1. CuAu-ordered GaAlN2 (space group P-4m2), V on Ga's site: r²SCAN with HSE06 band edges free-to-bound emission linewidth at 300 K (hole capture in charge state 0) 0.61 eV
2. Sc2Te3 (space group R-3c): r2SCAN meta-GGA mean atomic volume 30.5 Å^3/atom; vs experimental value: Sc2Te3 (Fddd): volume 29.41 Å³/atom (298 K, diffraction)
3. ThLi2K2S4 (space group #12): r2SCAN meta-GGA r2SCAN band gap before spin-orbit correction 3.05 eV
4. Ag(100) (Fm-3m)/KHgF3(100) (Pm-3m) interface: r²SCAN+rVV10 shortest nearest-neighbor distance across the interface 2.21 angstrom, dipole potential step across the interface -1.32 eV
5. Hg8S3Se5 (space group #160): Stillinger-Weber (force field) elastic constant C44 18.57 GPa, Hill-averaged Poisson ratio 0.340, speed of sound (longitudinal, polycrystalline) 3.243 km/s, S-wave velocity of the polycrystalline material 1.598 km/s, Debye characteristic temperature from elastic data 178.2 K
6. Ni3Rb2S4 (space group #69): HSE06 hybrid DFT theoretical bandgap 2.27 eV
7. MnHgRbBr5 (space group #15): HSE06 hybrid DFT maximum absolute site-projected moment within Mn spheres 4.42 μ_B
8. MgSnFeF6 (space group C2), (100) surface, 10.5 Å film: r²SCAN+rVV10 net magnetic moment μ 0.44 μB per atom
9. Pt4Co5Fe (space group #38): r2SCAN meta-GGA mean atomic volume 13.1 Å^3/atom
10. Mn5WTa4 (space group #123): r2SCAN meta-GGA elastic stiffness constant C11 510 GPa, elastic stiffness constant C12 143 GPa, elastic stiffness constant C13 142 GPa, elastic stiffness constant C33 509 GPa, elastic stiffness constant C44 106 GPa, elastic stiffness constant C66 106 GPa
11. ZnSc2GeO6 (space group R3): r2SCAN meta-GGA electron polaron coupling constant α 1.76, electron polaron binding energy 137 meV, electron-polaron mass m_pol 0.73 m0, hole Fröhlich coupling constant 3.35, hole polaron binding energy 267 meV, hole polaron effective mass 3.9 m0
12. W2SeS3 (space group #6): r²SCAN+rVV10 and r²SCAN (remark: signs depend on the cell's orientation) piezoelectric strain coefficient d11 1.9 pC/N, piezoelectric strain coefficient d12 -1.9 pC/N, piezoelectric strain coefficient d13 0.0 pC/N, piezoelectric strain coefficient d15 -1.4 pC/N, piezoelectric strain coefficient d24 -1.4 pC/N, piezoelectric strain coefficient d26 -3.8 pC/N
13. Sr2FeRuO6 (space group Fm-3m): PBEsol+DMFT largest local d moment surviving at long times in the paramagnet 4.568 μ_B, maximum equal-time d-shell moment 4.611 μ_B
14. SnOsMn2 (space group #216): DFT-LDA (remark: doubtful) mean atomic volume 13.7 Å^3/atom
15. BiAuSr2O6 (space group #12): MACE-MPA-0 (machine-learned potential) (remark: without LO-TO splitting) ω_max(Γ) 622 cm-1
16. CdPtLu4 (space group #216), neutral Cd self-interstitial (Cd_i), 24-atom cell, from the pure elements: SOGGA (remark: doubtful: it includes the strain energy of another functional's geometry) formation energy E_f 1.08 eV
17. SnZnLi2O4 (space group #7): r2SCAN meta-GGA minimum lithium–oxygen bond distance d_min 1.95 angstrom, minimum zinc–oxygen bond distance d_min 1.95 angstrom, minimum tin–oxygen bond distance d_min 1.96 angstrom
18. IrSrTeO6(0001) (space group #149), a half layer of IrTe termination above 3 O, from the bulk band edges: HSE06 hybrid DFT surface ionization potential 6.14 eV
19. TlPt5As (space group #123): r²SCAN+SOC (remark: The undoped crystal's own electrons and holes change the coefficient by 10 μV/K or more up to 10²⁰ per cm³ at 300 K, up to 10²¹ at 600 K and up to 10²¹ at 900 K, and the second set's often at heavier doping and lower temperature too. Those values, of which some even have their sign reversed, hang on the overlap, and on giving electrons and holes the same relaxation time. r2SCAN can close a real gap. HSE06 gives these bands no gap) intrinsic electrical conductivity divided by the relaxation time at 300 K 160 ×10¹⁸ per Ω m s, intrinsic electrical conductivity divided by the relaxation time at 600 K 160 ×10¹⁸ per Ω m s, intrinsic electrical conductivity divided by the relaxation time at 900 K 170 ×10¹⁸ per Ω m s
20. Bi2Fr2O5 (space group #1): r2SCAN meta-GGA hole effective mass mh* at 4° from [010] 3.8 m0, hole effective mass mh* at 4° from the (100) normal 13 m0, valence-band hole effective mass at an angle of 10° to the reciprocal axis c* 48 m0
21. C4H9NO2 (space group #15): r²SCAN+rVV10 shifted to the HSE06 gap refractive index at 589 nm in a direction 24° from the a axis 1.55, index of refraction at 589 nm for light polarized 27° from the c-axis 1.57, refractive index along the b axis at 589 nm 1.60
22. PdV3C (space group #12): r2SCAN meta-GGA average volume of vanadium atoms by Bader partitioning 10.6 Å^3, average volume of palladium atoms by Bader partitioning 19.1 Å^3, average volume of carbon atoms by Bader partitioning 10.6 Å^3
23. Al2Ir2NiCrZr2 (space group #115): r2SCAN meta-GGA Vzz(Al) -0.68 ×10²¹ V/m², EFG asymmetry parameter η at the Al site 0.58, absolute value of the nuclear quadrupole coupling constant of aluminum 2.42 MHz, position of the highest-frequency peak in the aluminum NQR spectrum 0.686 MHz
24. Zn5Zr (space group #65): r2SCAN meta-GGA mean net atomic charge of Zr from Bader analysis 1.33 e, mean net atomic charge of Zn from Bader analysis -0.27 e